When Al0.5In0.5N (alloy, wurtzite, P63mc) is measured, the optical gap is 2.56 eV (film, sputtered on sapphire, degenerate n-type 10^20-10^21 cm-3, Burstein-Moss shifted). At the HSE06 level, ordered Al0.5In0.5N [P4/mmm] shows a theoretical lowest direct bandgap of 3.216 eV.
At the PBE0@PBE level, AlBN2 [R3m] (-2% biaxial strain in the (11-20) plane) shows a theoretical lowest direct bandgap of 5.979 eV.
At the vdW-DF-C09 level, SnSiO4 [C2] (-1.5% uniaxial strain along [010]) shows a theoretical lowest direct bandgap of 2.982 eV.
In experiments on SnS2 (CdI2 type, P-3m1), the smallest direct gap is 2.88 eV (single crystal, forbidden direct transitions, optical absorption). At the AM05 level, SnS2 [I-42d] shows a theoretical lowest direct bandgap of 1.923 eV.
In experiments on unstrained ZrTiO4 (alloy, Pbcn), the band gap is 3.65 eV (diffuse reflectance at room temperature). According to HSE06, ZrTiO4 [I-4m2] (-1% biaxial strain in the (001) plane) has a theoretical lowest direct bandgap of 4.238 eV.
According to HSE06, LaSc2S4Br [P4/mmm] (+3% [001]/[100] shear strain) has a theoretical lowest direct bandgap of 1.522 eV.
When GeSe (Pnma) is measured, the smallest direct gap is 1.15 eV (single crystal, room-temperature absorption). According to PBEsol, rhombohedral GeSe [R3m] has a theoretical lowest direct bandgap of 0.283 eV.
As measured, Si (Fd-3m) has a smallest direct gap of 3.4 eV (300 K). At the PBE level, hexagonal diamond Si shows a theoretical lowest direct bandgap of 1.042 eV.